## monoclinic Au8Cu2Hf (space group #12)
r²SCAN results
N_5d(EF) of Hf in states/(eV·Hf atom): 0.71
N_3d(EF) of Cu in states/(eV·Cu atom): 0.090
N_5d(EF) of Au in states/(eV·Au atom): 0.059

## CdGaSbSe (space group R3m), Cd vacancy, in the growth that favours it most
r²SCAN+rVV10 with HSE06 band edges results
remark: further charges may be stable
formation energy E_f of the defect with charge -1 for a Fermi level at the top of the valence band: 1.76 eV
formation energy E_f of the defect with charge -2 for a Fermi level at the top of the valence band: 2.15 eV

## tetragonal Ga4Pb4GeS12 (space group #114), biaxially strained by +2.4% in the (001) plane
HSE06 results
volume: 25.4 Å^3/atom
experiment: unstrained Ga4Pb4GeS12 (P-421c): volume = 23.43 Å³/atom (293 K, diffraction)

## CaBiO3 (space group R3)
r²SCAN results
highest polar LO phonon frequency: 594 cm^-1

## Hg2Al3 (space group P-3m1)
GGA-PBEsol results
volume: 20.8 Å^3/atom

## tetragonal RhLaP (space group #109), (110) slab, 5.8 Å thick
GGA-PBEsol results
calculated band gap Eg: 0.00 eV
experiment: bulk RhLaP (I41md): band gap = 0 eV (a metal, no gap)

## ZnCr2Se4 (space group Fd-3m)
r²SCAN results
saturation magnetization: 0.48 T
experiment: saturation moment per atom = 0.8571 μB (spinel, 2 K, magnetisation)

## rhombohedral CGeSi3 (space group #160)
GGA-PBEsol results
lowest optical phonon frequency at Γ (imaginary shown as negative): 55.98 cm^-1

## rhombohedral PbBa2B6O12 (space group #167)
HSE06 results
optical dielectric constant: 2.85
refraction index: 1.69
refractive index anisotropy (Δn): 0.108
sub-bandgap reflectance: 0.066
electronic contribution to the polarizability: 25.6 Å³ per formula unit

## triclinic Te2O3F2 (space group #2), +2.4% [100] uniaxial strain
rev-vdW-DF2 results
calculated band gap Eg: 3.19 eV

## amorphous Al–Si–B–O (21.4 at.% Al, 12.4 at.% Si, 3.8 at.% B and 62.5 at.% O)
r²SCAN with HSE06's shift results
remark: a learned potential made the glass
calculated E_Tauc: 6.217 eV
RI at 633 nm: 1.575

## tetragonal Co9MnV2 (space group #123)
r²SCAN results
N_3d(EF) of V in states/(eV·V atom): 0.50
N_3d(EF) of Mn in states/(eV·Mn atom): 0.39
N_3d(EF) of Co in states/(eV·Co atom): 0.89

## BaZrO3 (space group P21/m), on the lattice of BaTiO3
GGA-PBEsol results
me*: 0.58 m_e

## orthorhombic Ir2ScSi (space group #63)
r²SCAN results
principal EFG component Vzz at the Sc site: -1.43 ×10²¹ V/m²
asymmetry parameter η of the Sc EFG tensor: 0.03
magnitude of CQ(Sc): 7.59 MHz
highest nuclear quadrupole resonance frequency of scandium: 1.63 MHz
principal EFG component Vzz at the Si site: 0.87 ×10²¹ V/m²
asymmetry parameter η of the Si EFG tensor: 0.63

## trigonal CrNaCs2Br6 (space group #164)
r²SCAN+U+rVV10 results
electron occupation of the 5p subshell per cesium atom: 6.0
occupied Cs 5p band centre relative to the VBM: -6.66 eV
electron occupation of the 3d subshell per chromium atom: 4.5
occupied Cr 3d band centre relative to the VBM: -2.03 eV
electron occupation of the 4p subshell per bromine atom: 5.6
occupied Br 4p band centre relative to the VBM: -1.37 eV

## Sr4Zr3TiO12 (space group P-1)
r²SCAN results
mean Bader effective charge QB of Sr: 1.62 e
mean Bader effective charge QB of Zr: 2.64 e
mean Bader effective charge QB of Ti: 2.36 e
mean Bader effective charge QB of O: -1.40 e

## tetragonal Ni2HfSi2 (space group #139)
LDA results
formation energy: -0.85 eV per atom

## CrFe2ZnN (space group P4/mmm)
MACE-MPA-0 (machine-learned potential) results
remark: without LO-TO splitting
highest phonon wavenumber at q = 0 (without LO–TO splitting): 462 cm^-1

## cubic In3Ca (space group #221)
GGA-PBEsol results
remark: without LO-TO splitting
highest phonon wavenumber at q = 0 (without LO–TO splitting): 185 cm^-1

## trigonal CrMgKBr6 (space group #163)
r²SCAN + SOC results
net spin magnetization: 0.13 T

## monolayer InSe on NbN(100)
r²SCAN+rVV10 with HSE06 band edges results
remark: the sheet didn't stay whole; this method failed a lab check: a barrier's change between two contacts, against spectra
Schottky barrier to the conduction band: 0.358 eV
Schottky barrier to the valence band: 2.054 eV

## Y4ZnSe2S (space group P2/m)
r²SCAN results
N_4d(EF) of Y in states/(eV·Y atom): 0.50
N_3d(EF) of Zn in states/(eV·Zn atom): 0.011
N_4p(EF) of Se in states/(eV·Se atom): 0.081
N_3p(EF) of S in states/(eV·S atom): 0.037

## monoclinic HfBa3P3 (space group #14)
r²SCAN+rVV10 results
density of electronic states at εF: 0.26 per eV per atom

## Sr2PtCoSi2 (space group P-4m2)
HSE06 results
formation energy: -0.56 eV per atom

## CaSnF6 (space group R-3)
r²SCAN+U, scaled to measurement results
Mn²⁺ emission energy (r2SCAN+U): 2.27 eV

## SrCaCu2Ga2 (space group P-3m1)
GGA-PBEsol results
volume: 21.1 Å^3/atom

## α-tin monoxide
r²SCAN+rVV10 results
elastic stiffness C11: 111 GPa
elastic stiffness C12: 97.3 GPa
elastic stiffness C13: 15.8 GPa
elastic stiffness C33: 39.7 GPa
elastic stiffness C44: 32.3 GPa
elastic stiffness C66: 93.5 GPa

## orthorhombic GaSr2AsTe5 (space group #36)
r²SCAN+rVV10 results
E_hull: 33 meV per atom
cohesive energy per atom: 3.49 eV per atom
mass density: 5.59 g/cc
SOC-corrected formation energy: -0.983 eV per atom

## In3SiF7 (space group Cm)
r²SCAN and r²SCAN+rVV10 results
largest purely electronic Pockels coefficient rel: 3.27 pm/V

## Heusler SnCo2Sc, biaxially strained by +3% in the (001) plane
r²SCAN+rVV10 results
magnetization M: 0.32 μ_B/atom
experiment: unstrained SnCo2Sc (Fm-3m): saturation moment per atom = 0.255 μB (at 4.2 or 5 K)

## monoclinic InSCl (space group #14)
r²SCAN+rVV10 results
average atomic basin volume of indium from Bader analysis: 15.2 Å^3
average atomic basin volume of sulfur from Bader analysis: 29.1 Å^3
average atomic basin volume of chlorine from Bader analysis: 29.0 Å^3

## 27R-silicon carbide, biaxially strained by -1.6% in the (0001) plane
GFN1-xTB (tight binding) results
volume: 11.0 Å^3/atom
experiment: unstrained SiC (27-layer polytype, R3m): volume = 10.34 Å³/atom (diffraction)